First-principles data

DFT (PBE) gives the YInN2(110) surface (P4/mmm, #123) (4.8 Å film) (remark: doubtful) a density of states within about 0.2 eV of the Fermi level of 0.107 states/eV per atom.
DFT (PBE) predicts that V2WMo6Zn (R-3m, #166) has a density of 10.12 g/cm³, an energy above competing phases of 90 meV/atom, a cohesive energy of 5.80 eV/atom and a states at Fermi level of 0.63 per eV per atom.
DFT (PBE) gives zinc-blende GaN (F-43m) (+2.25% uniaxial strain along [001]) a static dielectric constant of 11.2. In the lab, unstrained GaN (zincblende, F-43m) shows a static permittivity of 9.3.
r2SCAN+U predicts that LiNi2O4 (Imma, #74) has a density of 4.86 g/cm³ and a states at Fermi level of 0.301 per eV per atom.
PBEsol+DMFT at 600 K, paramagnetic gives Fe2Cr2O5F3 (Amm2) (double counting: following, kelvin: 600) a gap of the paramagnet by DMFT of 0.0 eV, a paramagnet's largest lasting local moment along one axis by DMFT of 4.6 μB and a largest instantaneous local moment along one axis by DMFT of 4.66 μB.
r2SCAN+rVV10 predicts that Rb2SrV4O12 (P4/mmm, #123) has a formation energy of -2.70 eV/atom.
r2SCAN meta-GGA predicts that B2 ZrRu (-1.5% biaxial strain in the (001) plane) has a volume of 17.0 Å³/atom. When unstrained ZrRu (Pm-3m) is measured, the volume is 17.16 Å³/atom (diffraction).
PET-OMAD-S (machine-learned potential) predicts that TiAl3-type InPd3 has a shear modulus (Hill average) of 49.78 GPa, a Young's modulus (Hill average) of 135.4 GPa, an elastic constant C11 of 210.7 GPa, an elastic constant C12 of 113.4 GPa, an elastic constant C13 of 151.8 GPa and an elastic constant C33 of 197.3 GPa.
r2SCAN+rVV10 predicts that ordered Mg0.5Zn0.5CN2 (R-3m, #166) has a formation energy of -0.46 eV/atom.
HSE06 hybrid DFT predicts that Rb2K2AuSb (P-6m2, #187) has a theoretical band gap of 1.33 eV.
RPBE gives ordered Cd0.5Zn0.5S (P-4m2, #115) a volume of 23.8 Å³/atom.
r2SCAN meta-GGA gives U2Ni3Si6 (Cmmm, #65) a density of 8.07 g/cm³, an energy above competing phases of -10 meV/atom, a cohesive energy of 5.40 eV/atom and a states at Fermi level of 0.47 per eV per atom.
r2SCAN meta-GGA gives Ba3Al4 (Immm, #71) a density of 3.46 g/cm³, an energy above competing phases of 78 meV/atom, a cohesive energy of 3.14 eV/atom and a states at Fermi level of 0.74 per eV per atom.
DFT (PBEsol) predicts that CaGa2 (R-3m, #166) has a density of states within about 0.2 eV of the Fermi level of 0.499 states/eV per atom, a mean Fermi velocity of 6.795 10⁵ m/s, a Drude plasma energy (mean over directions) of 5.731 eV, a Drude plasma energy (along c) of 4.015 eV, a resistivity times mean free path, ρλ (mean over directions) of 12.83 10⁻¹⁶ Ω m² and a resistivity times mean free path, ρλ (in the basal plane) of 10.50 10⁻¹⁶ Ω m².
r2SCAN meta-GGA predicts that CsAg2F5 (C2/c, #15) has a largest altermagnetic splitting of 0.24 eV, a mean altermagnetic splitting of 0.038 eV and a lead of the best altermagnetic order over the best other of 10.9 meV per magnetic atom.
r2SCAN+U+rVV10 gives TiICl2 (Cmcm) a density of 3.43 g/cm³ and an energy above competing phases of 38 meV/atom.
PBE+D3(BJ) predicts that a two-dimensional crystal of PtSSe (two layers, parallel, Se over Pt) has a binding energy of the two layers of 0.432 J/m².
DFT (PBEsol) predicts that LaIrAs (I41md) has a coherence length without defects of 58 nm, a product of λ and the phonons' mean square energy of 114 meV², a spread of the superconducting gap over the Fermi surface of 39 %, a London penetration depth without defects of 91 nm and a logarithmic mean energy of the phonons that couple of 8.7 meV.
r2SCAN meta-GGA predicts that Hf3HgB4 (P-6m2, #187) has a volume of 12.7 Å³/atom.
r2SCAN meta-GGA gives Li4FeSb2 (P-4m2, #115) a density of 4.25 g/cm³, an energy above competing phases of 155 meV/atom, a cohesive energy of 2.71 eV/atom and a states at Fermi level of 0.07 per eV per atom.
DFT (PBEsol) gives Li2PdH2 (I4/mmm, #139) a resistivity at 300 K of 10.8 μΩ cm.
r2SCAN meta-GGA predicts that SrPt3In2 (P6/mmm, #191) has a volume of 20.9 Å³/atom.
PET-OMAD-S (machine-learned potential) gives zircon LuVO4 (remark: without LO-TO splitting) a highest zone-center phonon of 853 cm-1. In the lab, it shows a highest zone-centre phonon of 901 cm⁻¹ (Raman).
GFN1-xTB (tight binding) gives B3N2As (I-4m2) an electron effective mass of 1.08 m_e.
r2SCAN+rVV10 predicts that Cu3Au-type NbIr3 has a volume of 14.9 Å³/atom. Measurements on it find a volume of 14.72 Å³/atom (diffraction).
r2SCAN+rVV10 gives KAu(SeH)2 (C2, #5) a density of 4.69 g/cm³ and a cohesive energy of 2.86 eV/atom.
a calculation of effective masses (r2SCAN on HSE06's structure, without spin-orbit coupling) gives CaMg3GeN4 (Cm, #8) a mean hole mass in r2SCAN of 1.21 mₑ, a density-of-states mass of the electrons of 0.27 mₑ, an electron mass in the lightest direction of 0.21 mₑ, an electron mass in the heaviest direction of 0.38 mₑ, an electrons' distance to the next band at their edge of 2.48 eV and a density-of-states mass of the holes of 3.56 mₑ.
r2SCAN meta-GGA predicts that B2 RuGa (at 1.5 GPa) has a volume of 13.4 Å³/atom. As measured, RuGa (Pm-3m) at ambient pressure has a volume of 13.64 Å³/atom (diffraction).
DFT (PBE) gives WTiC2 (P-4m2, #115) (on the lattice of WSiC2) a theoretical band gap of 0.00 eV.
VASP (PBEsol with hybrid band edges) predicts that CuI (dopant: Zn, doping density: 10^16.5/cm³, growth: 350 °C at anion share 0.75) has a log10 of the holes per cm³ of 19.14 and an acceptor level of 0.150 eV.
DFT (PBEsol) predicts that Ca3PCl3 perovskite (+1.5% biaxial strain in the (001) plane) has an energy relative to the unstrained cell of 3.497 meV/atom and a mean in-plane stress, positive in tension of 1.551 GPa.
DFT (PBE) predicts that Na11Zn4As3 (P-6m2, #187) has a density of 2.69 g/cm³, an energy above competing phases of 42 meV/atom, a cohesive energy of 1.66 eV/atom and a states at Fermi level of 0.13 per eV per atom.